Simulation summary

We ran vdW-DF2 on LiSr2AgO4 (space group P4/mmm) and found that its mean atomic volume is 15.0 Å3/atom.

When SnCSi6 (space group P-42m) is calculated with HSE, the mean atomic volume is 18.5 Å3/atom.

When KIn2NpI6 (space group R3) is calculated with r²SCAN+U, the mean atomic volume is 48.2 Å3/atom.

We ran MACE-MPA-0 (machine-learned potential) on LiIr2AuO6 (space group R3) and found that its mean atomic volume is 11.0 Å3/atom.

When Tl2Zn2CrSe4 (space group C2/m) is calculated with r²SCAN+rVV10, the mean atomic volume is 24.3 Å3/atom.

We ran r²SCAN+U on Na2MnCr2O6 (space group C2/m) and found that its mean atomic volume is 10.9 Å3/atom.

When a substitutionally disordered alloy of Cu3AsSSe3 (space group I-42m) is calculated with r²SCAN, the mean atomic volume is 20.6 Å3/atom.

We ran GGA-PBEsol on Al2WO6 (space group P-31m) (at 2.5 GPa) and found that its mean atomic volume is 9.2 Å3/atom.

When FeNi12Zn3 (space group P4/mmm) is calculated with r²SCAN, the mean atomic volume is 11.0 Å3/atom.

We ran r²SCAN+rVV10 on Cs2Ba3I8 (space group C2/m) and found that its mean atomic volume is 58.8 Å3/atom.

When Bi4Po3S3 (space group R3m) is calculated with r²SCAN+rVV10, the mean atomic volume is 31.0 Å3/atom.

When TiNi2 (space group Cmcm) (-1% uniaxial strain along [010]) is calculated with r²SCAN, the mean atomic volume is 12.1 Å3/atom.

When ordered Cs0.5Rb0.5VN2 (space group F-43m) is calculated with r²SCAN, the mean atomic volume is 17.8 Å3/atom.

When NbS (space group P-6m2) (-1% biaxial strain in the (10-10) plane) is calculated with MS-B86bl, the mean atomic volume is 15.3 Å3/atom. Experiment gives unstrained NbS (P-6m2) a volume of 15.55 Å³/atom (diffraction).

We ran SOGGA on Ta3Au2 (space group I4/mmm) and found that its mean atomic volume is 17.1 Å3/atom.

When TaNb2CN2 (space group P3m1) is calculated with GGA-PBEsol, the mean atomic volume is 10.8 Å3/atom.

When B2 TiPd (at 2.5 GPa) is calculated with DFT-LDA, the mean atomic volume is 14.7 Å3/atom. Experimentally, TiPd (Pm-3m) at ambient pressure has a volume of 16.08 Å³/atom (diffraction).

We ran r²SCAN on LaZrCo2Ga2 (space group P-3m1) and found that its mean atomic volume is 18.6 Å3/atom.

When Cs2MgZnSTe2 (space group Cm) is calculated with GGA-PBEsol, the mean atomic volume is 34.0 Å3/atom.

When LiNi3Ge (space group Cmcm) is calculated with r²SCAN, the mean atomic volume is 10.9 Å3/atom.

When Na2IrF6 (space group P-31m) (at 15 GPa) is calculated with DFT-LDA (remark: doubtful: it relaxed to a cell whose proportions differ from the given one's by over 8%), the mean atomic volume is 10.2 Å3/atom.

We ran r²SCAN+rVV10 on LiGa5S8 (space group C2) and found that its mean atomic volume is 20.7 Å3/atom.

When CuPSe (space group Pmn2_1) is calculated with MACE-MPA-0 (machine-learned potential), the mean atomic volume is 18.0 Å3/atom.

When ordered AlAs0.5P0.5 (space group P-4m2) is calculated with HSE, the mean atomic volume is 21.7 Å3/atom.

When YLiO2 (space group P6_3/mmc) is calculated with DFT-LDA, the mean atomic volume is 14.4 Å3/atom. Experimentally, YLiO2 (P21/c) has a volume of 12.87 Å³/atom (diffraction).

When CuIn4SbS8 (space group R3m) is calculated with r²SCAN, the mean atomic volume is 22.6 Å3/atom.

When RbAlW2O8 (space group P-3m1) is calculated with r²SCAN, the mean atomic volume is 16.8 Å3/atom.

We ran r²SCAN+rVV10 on Cs10Rb2TiPb5Sn3S4 (space group P-1) and found that its mean atomic volume is 42.6 Å3/atom.

We ran r²SCAN+U on MnGeF4 (space group Pmn2_1) and found that its mean atomic volume is 14.8 Å3/atom.

We ran GGA-PBEsol on Sr2NaLaIr (space group P4/mmm) and found that its mean atomic volume is 38.9 Å3/atom.

When VMoS3Se (space group Cm) is calculated with r²SCAN+D3(BJ), the mean atomic volume is 18.2 Å3/atom.

We ran HSE on YAuOS (space group Cmme) (-1% biaxial strain in the (001) plane) and found that its mean atomic volume is 17.5 Å3/atom.